CoRuRh2 [Pmmm]
functional: r2SCAN
density of states at the Fermi energy: 1.01 per eV per atom

half-Heusler TaCoSn [#216]
functional: r2SCAN
phonon frequency ω of the mode with the highest Raman intensity: 184 cm-1
area percentage of the strongest Raman peak: 82
Raman scattering efficiency S of the strongest mode: 9200 ×10⁻⁹ per cm per sr
total Raman scattering efficiency: 11000 ×10⁻⁹ per cm per sr
Tr(ε_∞)/3: 19.38

C16 Zr₂Ni [#140]
functional: revTPSS
cell volume per atom: 18 A^3/atom
expt.: volume 18.32 Å³/atom (diffraction)

hexagonal KLiSO₄
functional: HSE06
high-frequency dielectric constant: 2.15
index of refraction (n): 1.47
Δn: 0.001
sub-bandgap reflectance: 0.036
electronic polarisability: 6.51 Å³ per formula unit
expt.: refractive index 1.4717 (at 589 nm, along c, 298 K), size of the birefringence 0.0006 (II, at 546.1 nm)

monoclinic FeGe₂ [#12]
functional: r2SCAN
density ρ: 6.88 g/cm3
E_hull (compound itself excluded from the hull): 245 meV per atom
cohesive energy: 3.93 eV atom⁻¹
N(E_F): 0.54 per eV per atom
expt.: FeGe2 (tetragonal, I4/mcm): density 7.7 g/cm³

tetragonal Sr₂Ag₃Zn₄In [#115]
functional: r2SCAN
unscreened Drude plasma energy: 5.12 eV
lowest of the three principal unscreened plasma energies: 4.15 eV
energy of the lowest-lying plasmon: 9.88 eV
negative of the ratio of the real to the imaginary part of the permittivity at 633 nm: 1.5
opaque-surface solar absorptance α_sol: 24 %
daylight transmittance of a 10 nm film: 35 %

cubic Cd₂Ta₂O₇ [#227]
functional: r2SCAN
electron effective mass m*: 0.36 m0

4H-SiC, substitutional F impurity at the C site complexed with a substitutional Al impurity at the Si site
functional: HSE06
transition level (0/+2) above E_v: 1.47 eV
transition level (0/+2) below E_c: 1.67 eV

hexagonal Zr₃Pd₂CuAl₃ [#189]
functional: r2SCAN
interband imaginary permittivity ε″ at 0.5 eV: 34
interband imaginary permittivity ε″ at 0.75 eV: 53
interband imaginary permittivity ε″ at 1 eV: 39
interband imaginary permittivity ε″ at 1.25 eV: 31
interband imaginary permittivity ε″ at 1.5 eV: 35
interband imaginary permittivity ε″ at 2 eV: 25

tetragonal Sc₄Ru₃Ag [#123], Mössbauer hyperfine parameters of 99Ru
functional: r2SCAN
⟨δ⟩ relative to Ru metal: -0.09 mm/s

trigonal FrNaHgF₆ [#149]
functional: r2SCAN
E above hull: 22 meV per atom
density ρ: 4.76 g/cm3
formation energy per atom including spin-orbit coupling: -1.950 eV atom⁻¹

Cs3RbNi2O4 [Amm2]
functional: PBEsol
remark: doubtful
harmonic mean of the directional hole effective masses: 2.324 m0

hexagonal Mg₃BN₃, B on the N site, site 4e at 0 0 0.08, in the growth that favours it most
functional: r2SCAN with HSE06 band edges
remark: further charges may be stable
E_form (E_F at midgap): 3.60 eV

thortveitite-type In₂Si₂O₇, +2% uniaxial strain along [001]
functional: SOGGA
strain energy E_s: 2.049 meV per atom
stress along the uniaxial loading direction (positive for tension): 2.925 GPa

Be2Ge2AsP3 [C2], Sb on Ge's site
functional: r2SCAN with HSE06 band edges
donor level (0/+1) above E_v: 1.31 eV
donor level (0/+1) below E_c: 0.17 eV

monoclinic Zr₂NiAl [#11]
functional: r2SCAN
shortest Ni–Al bond length: 2.55 Å
shortest Zr–Ni bond length: 2.59 Å

monoclinic Li₃Ni(PO₄)₂ [#12]
functional: r2SCAN+U
nickel site moment: 1.48 μB

MgCdTe2 [Pmc21], interstitial H
functional: HSE06
transition level (−1/+1) above E_v: 1.34 eV
transition level (−1/+1) below E_c: 1.08 eV

orthorhombic Rb₃AlBi₂ [#72]
functional: r2SCAN+rVV10
rubidium 4p occupation number per atom: 6.0
occupied Rb 4p band center relative to the valence band maximum: -12.35 eV
aluminum 3p occupation number per atom: 1.9
bismuth 6s occupation number per atom: 1.7
occupied Bi 6s band center relative to the valence band maximum: -9.99 eV
bismuth 6p occupation number per atom: 4.2

hexagonal MnCo₅ [#189]
functional: HSE06
remark: doubtful: it relaxed to a cell whose proportions differ from the given one's by over 8%
cell volume per atom: 13 A^3/atom

Nb₃Te₀.₅Bi₀.₅ [#223], random substitutional alloy
functional: r2SCAN
cell volume per atom: 19 A^3/atom

tetragonal Ag₂MgGaS₄ [#82]
functional: r2SCAN
Mg-site V_zz: -0.22 ×10²¹ V/m²
(V_xx − V_yy)/V_zz at the Mg site: 0.00
modulus of the magnesium nuclear quadrupole coupling e²Qq/h: 1.08 MHz
maximum magnesium nuclear quadrupole resonance (NQR) frequency: 0.325 MHz
Ga-site V_zz: 0.28 ×10²¹ V/m²
(V_xx − V_yy)/V_zz at the Ga site: 0.00

monoclinic In₃ZrS₆ [#11]
functional: r2SCAN
cell volume per atom: 24 A^3/atom

monoclinic Ca₂ZrVO₆ [#12]
functional: r2SCAN+U
single-crystal elastic constant C44: 85.1 GPa
single-crystal elastic constant C55: 110 GPa
single-crystal elastic constant C66: 66.7 GPa
single-crystal elastic constant C15: 19.8 GPa
single-crystal elastic constant C25: -18.3 GPa
single-crystal elastic constant C35: -19.4 GPa

KHf2SbS6 [C2/m], temperature: 600, bands: hse06, doping: 21
functional: Boltzmann transport at a constant relaxation time (r2SCAN's bands fitted to HSE06's, with spin-orbit coupling)
p-type Seebeck coefficient S (CRTA, p = 10²¹ cm⁻³, T = 600 K): 108 μV/K
hole conductivity effective mass at p = 10²¹ cm⁻³ and 600 K: 1.20 m0
Fermi surface complexity factor at a hole concentration of 10²¹ cm⁻³ and 600 K: 2.1
maximum p-type power factor at 600 K (τ = 10 fs): 36.8 μW/(cm K²)
(S²σ)_max for hole doping along the highest-PF axis (CRTA, τ = 10 fs, T = 600 K): 56.2 μW/(cm K²)
p-type power factor anisotropy at 600 K (best-axis peak over worst-axis value at the same doping): 257.9

monoclinic NaCuScCl₅ [#15]
functional: r2SCAN shifted to the HSE06 gap
principal refractive index at 589 nm (axis inclined 18° to c): 1.84
589 nm refractive index along an indicatrix axis inclined at 41° to a: 1.94
real part of the refractive index for E ∥ b at 589 nm: 1.96

trigonal TlAl(SO₄)₂ [#164]
functional: r2SCAN
ΔH_f: -1.8 eV atom⁻¹

P63/mmc Mg(10-11) on Ia-3 La2O3(110)
functional: r2SCAN+rVV10
remark: this method failed a lab check: work of separation
work of separation per unit area: 0.980 J/m2

tetragonal Sr₅Ge₃ [#140], electrons in the conduction band
functional: HSE06+SOC
thermopower at 300 K for a doping level of 1e+18 cm⁻³: 37 μV/K
thermopower at 300 K for a doping level of 1e+19 cm⁻³: 33 μV/K
thermopower at 300 K for a doping level of 1e+20 cm⁻³: -19 μV/K
thermopower at 300 K for a doping level of 1e+21 cm⁻³: -25 μV/K

hexagonal LiIBr₂ [#194], -1% uniaxial strain along [1-100]
functional: HSE06
calculated direct band gap: 1.718 eV

PdSeO4 [C2/c], Pd vacancy, in equilibrium with the phases into which the crystal would decompose
functional: r2SCAN with HSE06 band edges
remark: further charges may be stable
formation energy E_f of the defect with charge -1 for a Fermi level at the top of the valence band: 2.83 eV
formation energy E_f of the defect with charge -2 for a Fermi level at the top of the valence band: 4.91 eV

MnP-type ZrTe, (101) face, Te-terminated, with Te and 2 Zr beneath
functional: r2SCAN
Te surface-atom displacement along the outward normal, referenced to the slab center: 0.01 Å